[r2SCAN] CsBi(CO3)2 in C2/c: formation energy = -1.59 eV per atom
[HSE06 + spin-orbit coupling] Ca2Bi2Se5 in P-3m1, mobile holes (h⁺): highest power factor over relaxation time (with a coefficient of at least 100 microvolt per K, 900 K) = 6.7 ×10¹⁰ W/(m K² s)
[LDA] TiAgAl in P63/mmc: volume = 15.7 Å³ per atom
[HSE06+D3(BJ)] C6H4BrNO in P21: theoretical smallest direct gap = 2.223 eV
[HSE06 + spin-orbit coupling] La3BiTe3 in R-3: undoped Seebeck coefficient with scattering by density of states (300 K) = -332 μV/K, undoped Seebeck coefficient with scattering by density of states (600 K) = -198 μV/K, undoped Seebeck coefficient with scattering by density of states (900 K) = -141 μV/K
[r2SCAN] MnRuRhSb in F-43m, neutral missing Mn atom, Mn-rich growth conditions: unrelaxed formation energy = 1.08 eV, change of net moment = -6.9 μB
[r2SCAN] SrAl2O4 in P6122: volume = 13.7 Å³ per atom; vs observed: SrAl2O4 (P21): volume = 13.71 Å³/atom (diffraction)
[r2SCAN+rVV10] C3H2AgN3O2 in P21/c: hole density of states mass = 12 m_e, effective density of valence states at 300 K = 1e+21 per cm³, distance to the next valence band = 0.00 eV